| Element | Ionization energy (eV) |
|---|---|
| iridium (Ir) | 8.97 |
| tin (Sn) | 7.34 |
| xenon (Xe) | 12.13 |
| silver (Ag) | 7.58 |
| germanium (Ge) | 7.90 |
| technetium (Tc) | 7.12 |
| gadolinium (Gd) | 6.15 |
| plutonium (Pu) | 6.03 |
| ruthenium (Ru) | 7.36 |
| palladium (Pd) | 8.34 |